First-principles data

cesium dodecaborate [Fm-3] by DFT-r2SCAN -> slope of Eg versus pressure 177 meV/GPa, computed bandgap volume deformation potential αV -1.89 eV, computed volume deformation potential of the minimum direct band gap -1.93 eV, bulk modulus B 10.7 GPa
manganese tungstate [P21/c] by r2SCAN+U -> slope of Eg versus pressure -47.8 meV/GPa, computed bandgap volume deformation potential αV 7.47 eV, computed volume deformation potential of the minimum direct band gap 7.37 eV, logarithmic volume derivative of the magnetic moment 0.19, bulk modulus B 156 GPa [experiment: MnWO4 (P2/c): bulk modulus = 131 GPa (single crystal, high-pressure single-crystal diffraction of Macavei and Schulz)]
InGeF7 [P21] by DFT-r2SCAN -> slope of Eg versus pressure 113 meV/GPa, computed bandgap volume deformation potential αV -5.75 eV, computed volume deformation potential of the minimum direct band gap -5.75 eV, bulk modulus B 50.8 GPa
CaAgW2O8 [P-1] by DFT-r2SCAN -> slope of Eg versus pressure 9.7 meV/GPa, computed bandgap volume deformation potential αV -0.63 eV, computed volume deformation potential of the minimum direct band gap -0.29 eV, logarithmic volume derivative of the magnetic moment -0.06, bulk modulus B 65.1 GPa
C14H10CuN6O4 [Cc] by r2SCAN+rVV10 -> slope of Eg versus pressure -18.0 meV/GPa, computed bandgap volume deformation potential αV 0.37 eV, computed volume deformation potential of the minimum direct band gap 0.37 eV, bulk modulus B 20.4 GPa
Ba2CoSi2O7 [P-421m] by r2SCAN+U -> slope of Eg versus pressure 24.3 meV/GPa, computed bandgap volume deformation potential αV -2.25 eV, logarithmic volume derivative of the magnetic moment 0.02, bulk modulus B 92.6 GPa
Ag2As2O7 [C2/c] by DFT-r2SCAN -> slope of Eg versus pressure -5.3 meV/GPa, computed bandgap volume deformation potential αV 0.20 eV, computed volume deformation potential of the minimum direct band gap 0.21 eV, logarithmic volume derivative of the magnetic moment -0.17, bulk modulus B 38.4 GPa
AgHgBr3 [Cmc21] by r2SCAN+rVV10 -> slope of Eg versus pressure -126 meV/GPa, computed bandgap volume deformation potential αV 2.34 eV, computed volume deformation potential of the minimum direct band gap 2.34 eV, bulk modulus B 18.6 GPa
Eu3NbO6 [P21/c] by DFT-r2SCAN -> slope of Eg versus pressure 1.2 meV/GPa, computed bandgap volume deformation potential αV -0.17 eV, computed volume deformation potential of the minimum direct band gap -0.22 eV, logarithmic volume derivative of the magnetic moment 0.01, bulk modulus B 138 GPa
Sr16Mn8O29 [P1] by r2SCAN+U -> slope of Eg versus pressure 26.1 meV/GPa, computed bandgap volume deformation potential αV -2.95 eV, computed volume deformation potential of the minimum direct band gap -2.84 eV, logarithmic volume derivative of the magnetic moment 0.26, bulk modulus B 113 GPa
FeTiSbO6 [P42nm] by r2SCAN+U -> slope of Eg versus pressure 12.0 meV/GPa, computed bandgap volume deformation potential αV -2.54 eV, computed volume deformation potential of the minimum direct band gap -2.54 eV, logarithmic volume derivative of the magnetic moment 0.04, bulk modulus B 212 GPa
manganese(II) tetrafluoroborate [Pnma] by r2SCAN+U -> slope of Eg versus pressure -42.5 meV/GPa, computed bandgap volume deformation potential αV 1.70 eV, computed volume deformation potential of the minimum direct band gap 1.71 eV, logarithmic volume derivative of the magnetic moment 0.00, bulk modulus B 40.1 GPa
C22H34Cu2I2O4S4 [C2/m] by r2SCAN+rVV10 -> slope of Eg versus pressure 22.7 meV/GPa, computed bandgap volume deformation potential αV -0.31 eV, computed volume deformation potential of the minimum direct band gap -0.82 eV, bulk modulus B 13.6 GPa
Ca3ZnGe5O14 [P321] by DFT-r2SCAN -> slope of Eg versus pressure 18.3 meV/GPa, computed bandgap volume deformation potential αV -1.87 eV, computed volume deformation potential of the minimum direct band gap -1.80 eV, bulk modulus B 102 GPa
Ag3V4O12 [P1] by DFT-r2SCAN -> slope of Eg versus pressure -22.9 meV/GPa, computed bandgap volume deformation potential αV 1.31 eV, computed volume deformation potential of the minimum direct band gap 1.44 eV, logarithmic volume derivative of the magnetic moment 0.15, bulk modulus B 57.5 GPa
C10H6Br6HgN2 [C2/m] by r2SCAN+rVV10 -> slope of Eg versus pressure -64.5 meV/GPa, computed bandgap volume deformation potential αV 0.90 eV, computed volume deformation potential of the minimum direct band gap -0.35 eV, bulk modulus B 14.0 GPa
CsRbSiTeS2 [C2/m] by r2SCAN+rVV10 -> slope of Eg versus pressure -43.3 meV/GPa, computed bandgap volume deformation potential αV 0.69 eV, computed volume deformation potential of the minimum direct band gap 0.87 eV, bulk modulus B 15.9 GPa
TiO2 [C2/m] by DFT-r2SCAN -> slope of Eg versus pressure 8.3 meV/GPa, computed bandgap volume deformation potential αV -1.30 eV, computed volume deformation potential of the minimum direct band gap -0.99 eV, bulk modulus B 158 GPa [experiment: TiO2 (rutile, P42/mnm): pressure slope of the gap = 11.9 meV/GPa (298 K, indirect edge, wavelength-modulated absorption), bulk modulus = 209 GPa (from high-pressure experiments)]
AlCr5S8 [F-43m] by DFT-r2SCAN -> slope of Eg versus pressure -32.2 meV/GPa, computed bandgap volume deformation potential αV 3.08 eV, computed volume deformation potential of the minimum direct band gap -1.07 eV, logarithmic volume derivative of the magnetic moment 0.31, bulk modulus B 95.5 GPa
Na3BeAlSi2O8 [P21212] by DFT-r2SCAN -> slope of Eg versus pressure 72.3 meV/GPa, computed bandgap volume deformation potential αV -5.79 eV, computed volume deformation potential of the minimum direct band gap -5.79 eV, bulk modulus B 80.1 GPa
mercury chromite [Fd-3m] by r2SCAN+U -> slope of Eg versus pressure 6.0 meV/GPa, computed bandgap volume deformation potential αV -1.08 eV, computed volume deformation potential of the minimum direct band gap -2.85 eV, logarithmic volume derivative of the magnetic moment 0.23, bulk modulus B 180 GPa
Ag2InGaTe2Se2 [C2] by r2SCAN+rVV10 -> slope of Eg versus pressure 44.2 meV/GPa, computed bandgap volume deformation potential αV -2.22 eV, computed volume deformation potential of the minimum direct band gap -2.22 eV, bulk modulus B 50.3 GPa
Cu2ZnSiTe2S2 [C2] by DFT-r2SCAN -> slope of Eg versus pressure 61.4 meV/GPa, computed bandgap volume deformation potential αV -4.25 eV, computed volume deformation potential of the minimum direct band gap -4.25 eV, bulk modulus B 69.3 GPa
BaTe3O8 [C2/c] by DFT-r2SCAN -> slope of Eg versus pressure -35.4 meV/GPa, computed bandgap volume deformation potential αV 1.24 eV, computed volume deformation potential of the minimum direct band gap 1.33 eV, bulk modulus B 35.0 GPa